Computed values

YbMgO2 (space group R-3m) / DFT-LDA / formation energy per atom -3.03 eV atom⁻¹
PdHf3N (space group Cmcm) / r²SCAN+rVV10 / calculated density 13.38 g cm⁻³ / energy above the lowest-energy combination of other phases -16 meV/atom / cohesive energy (E_coh) 7.04 eV atom⁻¹ / density of states at the Fermi energy 0.43 per eV per atom
MoTaS4 (space group Cm) / r2SCAN meta-GGA / calculated density 5.74 g cm⁻³ / energy above the lowest-energy combination of other phases 12 meV/atom / cohesive energy (E_coh) 5.31 eV atom⁻¹ / density of states at the Fermi energy 0.36 per eV per atom
SnP2F2 (space group Pm) / optB86b-vdW / V/N 18.7 Å³/atom
Ag2CuRh (space group P4/mmm) / DFT (PBEsol) / basal-plane Drude plasma energy ħω_p 6.376 eV / c-axis unscreened plasma energy 4.864 eV / directionally averaged resistivity–mean free path product 7.780 10⁻¹⁶ Ω m² / product of resistivity and electron mean free path in the ab plane 6.483 10⁻¹⁶ Ω m² / ρλ along the c-axis 12.97 10⁻¹⁶ Ω m² / Poisson's ratio νH in the Hill approximation 0.356
RbHgF3 (space group P4/mmm) / HSE06 hybrid DFT / V/N 18.2 Å³/atom; vs experiment: RbHgF3 (Pm-3m): volume = 17.86 Å³/atom (diffraction)
half-Heusler IrHfSb (space group F-43m) / r2SCAN meta-GGA / calculated density 13.09 g cm⁻³ / energy above the lowest-energy combination of other phases -280 meV/atom / cohesive energy (E_coh) 6.39 eV atom⁻¹
Ti2O4·3H2O (space group C2) / the Bethe-Salpeter equation (on r²SCAN's bands) / S1 exciton binding energy (BSE) 1.320 eV / splitting between the lowest singlet and the lowest bright exciton 0.000 meV / energy difference ΔE between the first non-dark singlet state and the lowest singlet state 0.000 meV / total oscillator strength f_tot of the first bright exciton 0.57 per nm³ / polarization-maximized oscillator strength of the lowest bright excitonic transition 1.7 per nm³ / exciton singlet–triplet splitting 141.5 meV
Ga2Sr3As4 (space group C2/c) / r2SCAN meta-GGA / V/N 27.1 Å³/atom
ZrNI (space group I-4m2) / r²SCAN, of the electrons alone, at long wavelengths / birefringence magnitude 0.315 / refractive index 2.434
GaInSe3 (space group R3m), 2D slab, 1 ML / PET-OMat-S+D3(BJ) (machine-learned potential) / energy of cleavage 0.39 J m⁻²
high tridymite (SiO2), -1.6% isotropic strain within the (10-10) plane / HSE06@PBE / computed band gap 7.19 eV; vs experiment: unstrained SiO2 (quartz, P3121): band gap = 9.0 eV (approximate)
ordered Cs0.5K0.5Cl (space group Cmcm), cell parameters taken from CsAgCl2 / DFT (PBEsol) / lowest zone-centre optic mode frequency (negative when imaginary) -26.37 cm^-1 / mean electronic dielectric constant ε∞ 2.830 / direction-averaged n(0) 1.682
VF4 (space group Cmce) / r²SCAN+U+rVV10 / V/N 12.2 Å³/atom; vs experiment: VF4 (P21/c): volume = 12.83 Å³/atom (diffraction)
TaHfN2 (space group P-6m2) / WC / density of states within about 0.2 eV of the Fermi energy 0.318 states/eV per atom / mean magnitude of the group velocity on the Fermi surface 5.004 10⁵ m/s
layered hexagonal MoMgN2, -2% isotropic strain within the (0001) plane / PET-MAD-S 1.6 (machine-learned potential) / ΔE vs. the undeformed cell 16.01 meV/atom / mean in-plane normal stress in the tension-positive convention -13.83 GPa